compound  symmetry  method  result  experiment
K2S  Fm-3m  DFT (PBEsol)  lowest zone-center optical phonon frequency (negative if imaginary) 126.9 cm⁻¹; direction-averaged CLTE at room temperature 27.08 ppm/°C; mean Gruneisen parameter ⟨γ⟩ (300 K) 1.348; C_p at room temperature 74.73 J/(mol K); standard entropy at 298.15 K 118.44 J/(mol K)  heat capacity = 74.68 J/(mol K) (298.15 K)
rhombohedral nickel subselenide (Ni3Se2)  R32  PET-OMAD-S (machine-learned potential)  lowest zone-center optical phonon frequency (negative if imaginary) 160.7 cm⁻¹; direction-averaged CLTE at room temperature 12.30 ppm/°C; mean Gruneisen parameter ⟨γ⟩ (300 K) 1.662; C_p at room temperature 117.85 J/(mol K); standard entropy at 298.15 K 148.25 J/(mol K)  -
Ga2NP  R3m  DFT (PBEsol)  lowest zone-center optical phonon frequency (negative if imaginary) 95.31 cm⁻¹; direction-averaged CLTE at room temperature 6.343 ppm/°C; linear thermal expansion coefficient perpendicular to the c axis at room temperature 7.558 ppm/°C; c-axis coefficient of thermal expansion (CTE) at room temperature 3.912 ppm/°C; mean Gruneisen parameter ⟨γ⟩ (300 K) 0.956; C_p at room temperature 83.08 J/(mol K)  -
θ-tantalum mononitride (TaN)  P-6m2  PET-OMAD-S (machine-learned potential)  lowest zone-center optical phonon frequency (negative if imaginary) 496.2 cm⁻¹; direction-averaged CLTE at room temperature 5.427 ppm/°C; linear thermal expansion coefficient perpendicular to the c axis at room temperature 5.958 ppm/°C; c-axis coefficient of thermal expansion (CTE) at room temperature 4.365 ppm/°C; mean Gruneisen parameter ⟨γ⟩ (300 K) 1.706; C_p at room temperature 38.70 J/(mol K)  TaN (phase not stated): linear thermal expansion coefficient = 3.6 10⁻⁶/K (300 to 973 K), linear thermal expansion coefficient = 3.6 10⁻⁶/K (294 to 977 K, approximate), heat capacity = 42.1 J/(mol K) (298 K)
BaCu2Se2  I4/mmm  DFT (PBEsol)  lowest zone-center optical phonon frequency (negative if imaginary) 52.77 cm⁻¹; direction-averaged CLTE at room temperature 23.32 ppm/°C; linear thermal expansion coefficient perpendicular to the c axis at room temperature 28.37 ppm/°C; c-axis coefficient of thermal expansion (CTE) at room temperature 13.21 ppm/°C; mean Gruneisen parameter ⟨γ⟩ (300 K) 2.357; C_p at room temperature 127.30 J/(mol K)  BaCu2Se2 (Pnma): Grüneisen parameter = 2.03 (295 K, heat capacity with expansion and bulk modulus from synchrotron XRD)
Ge5Sn  I-4m2  DFT (PBEsol)  lowest zone-center optical phonon frequency (negative if imaginary) 56.63 cm⁻¹; direction-averaged CLTE at room temperature 5.512 ppm/°C; mean Gruneisen parameter ⟨γ⟩ (300 K) 0.643; C_p at room temperature 140.82 J/(mol K); standard entropy at 298.15 K 210.96 J/(mol K)  -
cubic Laves phase SrPd2  Fd-3m  DFT (PBEsol)  lowest zone-center optical phonon frequency (negative if imaginary) 80.92 cm⁻¹; direction-averaged CLTE at room temperature 12.62 ppm/°C; mean Gruneisen parameter ⟨γ⟩ (300 K) 1.782; C_p at room temperature 75.00 J/(mol K); standard entropy at 298.15 K 120.84 J/(mol K)  -
antifluorite dimagnesium germanide (Mg2Ge)  -  PET-OMAD-S (machine-learned potential)  lowest zone-center optical phonon frequency (negative if imaginary) 209.8 cm⁻¹; direction-averaged CLTE at room temperature 20.59 ppm/°C; mean Gruneisen parameter ⟨γ⟩ (300 K) 1.677; C_p at room temperature 71.82 J/(mol K); standard entropy at 298.15 K 91.80 J/(mol K)  linear thermal expansion coefficient = 15 10⁻⁶/K (300 K), Grüneisen parameter = 1.38 (high-temperature value, thermal expansion), heat capacity = 16.62 cal/(mol K) (298 K), standard entropy = 86.7 J/(mol K) (298 K)